Computed values

Crystal, Symmetry, System, Theory, Remark, Result
Cs2 Gd1 H6 Na1, Fm-3m, -, an estimate of Ce³⁺'s light (PBEsol ΔSCF and a learned potential's force constants), -, estimated Stokes shift of Ce³⁺ 0.24 eV; estimated width of each of Ce³⁺'s two emission bands at 300 K 315 meV
Y3In3TiS8, R-3m, "neutral H interstitial, 30-atom cell, from the pure elements", PBEsol, -, formation energy 0.85 eV
Cu1 Ga1 O4 Pt1, Imma, -, HSE06+SOC, -, "undoped conductivity over relaxation time (a, 900 K) 0.0020 ×10¹⁸ per Ω m s; undoped conductivity over relaxation time (b, 900 K) 0.0015 ×10¹⁸ per Ω m s; undoped conductivity over relaxation time (c, 900 K) 0.0021 ×10¹⁸ per Ω m s"
Au1 Rh1 Se4, P2/m, -, r2SCAN, -, states at the Fermi level 0.017 per eV per atom
As2 Pt1 Rb2, Cmcm, -, r2SCAN+SOC, "The undoped crystal's own electrons and holes change the coefficient by 10 μV/K or more up to 10¹⁹ per cm³ at 600 K and up to 10²⁰ at 900 K, and the second set's often at heavier doping and lower temperature too. Those values, of which some even have their sign reversed, hang on the gap, and on giving electrons and holes the same relaxation time. r2SCAN usually makes a gap too narrow", undoped Seebeck coefficient (300 K) -45 μV/K; undoped Seebeck coefficient (600 K) -27 μV/K; undoped Seebeck coefficient (900 K) -30 μV/K
TiAu4Zn3, P4/mmm, -, r2SCAN, -, formation energy -0.28 eV per atom
lanthanum oxybromide (LaOBr), P4/nmm, at 1 GPa, HSE06, -, lowest optical phonon at the zone centre (negative if imaginary) 90.23 cm⁻¹
Ge2 Mo3 Si1 V3, P-62m, -, SevenNet-0 (machine-learned potential), -, formation energy -0.34 eV per atom
Hf1 Ni1 Pd1, I4mm, "(110) face, film thickness 6.9 Å", r2SCAN, -, density of states within about 0.2 eV of the Fermi level 0.599 states/eV per atom
Al1 Au1 Cu2 Mg4, C2/m, shear strain of +0.75% between the [100] and [010] directions, PET-OMat-S (machine-learned potential), doubtful, energy relative to the unstrained cell 0.093 meV/atom; shear stress 0.231 GPa
Co1 La1 Si2, R-3m, -, r2SCAN, -, interband ε2 (0.5 eV) 63; interband ε2 (0.75 eV) 34; interband ε2 (1 eV) 23; interband ε2 (1.25 eV) 16; interband ε2 (1.5 eV) 12; interband ε2 (2 eV) 12
trirutile-type MgBi2O6, -, +3% axial strain in the [001] direction, PET-OMat-S+D3(BJ) (machine-learned potential), -, lowest optical phonon at the zone centre (negative if imaginary) 26.39 cm⁻¹
Mn2 O14 P4 Sr1, P-1, -, r2SCAN+U, -, bulk over shear modulus 1.78; longitudinal sound speed 6.05 km/s; transverse sound speed 3.43 km/s; mean sound speed 3.81 km/s; Debye temperature 492 K; minimum lattice thermal conductivity 1.4 W/(m K)
oxygen (O), P42/mnm, at 4.5 GPa, rVV10, doubtful: two programs disagree under rVV10, lowest optical phonon at the zone centre (negative if imaginary) 72.79 cm⁻¹
Ir2 Si1 Sr2, C2/c, -, r2SCAN, -, mean Bader charge (Sr) 1.31 e; mean Bader charge (Ir) -1.63 e; mean Bader charge (Si) 0.65 e
Co1 Mn3 O8, P63mc, absolute temperature 600 K, r2SCAN+U, -, lattice thermal conductivity 13 W/(m K); isotopically pure lattice thermal conductivity 13 W/(m K); lattice thermal conductivity in 100 nm grains 8.5 W/(m K); lattice thermal diffusivity 3.4 mm²/s; isochoric heat capacity 3.79 MJ/(m³ K); heat capacity weighted anharmonic linewidth percent of frequency 1.2
Al1 Ta8, I4/mmm, -, r2SCAN, -, formation energy -0.05 eV per atom
Li3SrOsN3, R-3, -, HSE06, -, calculated band gap 0.88 eV
Fe2GeO4, Fd-3m, -, Boltzmann equation in the hybrid HSE06, -, "share of the lattice thermal conductivity that is tunnelling between modes at 300 K by the Boltzmann equation in HSE06 5.30 %; mean width of the phonons, as a share of their frequency, at 300 K by the Boltzmann equation in HSE06 1.88 %"
Mo8 Ta2 W1, C2/m, -, rMS-RPBEl, doubtful: it includes the strain energy of another functional's geometry, formation energy -0.08 eV per atom
La6NiAl2, P-62m, -, r2SCAN, -, volume 29.4 Å³ per atom
lithium barium orthosilicate (Li2BaSiO4), P63cm, -, r2SCAN, -, electron mass (in the ab plane) 0.53 m_e; electron mass (along c) 0.48 m_e
Np1 Rb2 S6 Sc2, C2/m, -, r2SCAN+rVV10, -, "electrons per atom (filled shells, S 3p) 4.8; band centre from the valence band top (filled shells, S 3p) -2.03 eV"
Ir–InGaP2(001) interface, -, -, r2SCAN with HSE06 band edges, this method failed a lab check: a barrier's change between two contacts on one III–V crystal; this method failed a lab check: a barrier's change between two nitrides or other such compounds on Si or Ge, electron barrier 0.78 eV; hole barrier 0.95 eV
Rh2 Sr3 Zn4, C2/m, -, r2SCAN, -, states at the Fermi level 0.46 per eV per atom
Bi4 Cs1 Sn3 Ti9, P-6m2, -, r2SCAN+rVV10, -, density 7.00 g/cm³; energy above competing phases 62 meV/atom; cohesive energy 4.20 eV/atom; states at Fermi level 0.56 per eV per atom
Pd4 Sb3 Sn1, Imm2, -, r2SCAN, -, shear modulus 35.0 GPa; Young's modulus 95.4 GPa; Poisson ratio 0.36; density 9.24 g/cm³; hydrostatic bulk modulus 117 GPa; universal anisotropy index 0.97
Ba2SrAg3Bi4, P-4m2, -, r2SCAN+rVV10, -, quadrupole coupling size (Sr) 14.2 MHz; highest NQR line (Sr) 2.36 MHz
Au2 Se4 Sn1 Sr1, I222, -, HSE06, -, calculated smallest direct gap 1.747 eV
non-crystalline hafnium aluminum oxynitride (Hf0.57Al0.43O1.343N0.295), -, -, r2SCAN with HSE06's shift, a learned potential made the glass, calculated Tauc gap 4.340 eV; refractive index at 633 nm 2.061
C1 N4 Si2, Aea2, Ti_{i} defect, r2SCAN with HSE06 band edges, -, zero phonon line (electron capture at charge +1) 3.09 eV; relaxation energy (electron capture at charge +1) 1.72 eV; mean phonon energy (electron capture at charge +1) 52 meV; lower bound on the Huang Rhys factor (electron capture at charge +1) 33.2; classical barrier to nonradiative capture (electron capture at charge +1) 0.27 eV; emission peak if radiative (electron capture at charge +1) 1.37 eV
Co1 F6 Fr2, Fm-3m, -, r2SCAN+U, -, effective density of valence states at 300 K 2.3e+20 per cm³; distance to the next valence band of its spin 0.00 eV; distance to the valence top of the other spin 0.35 eV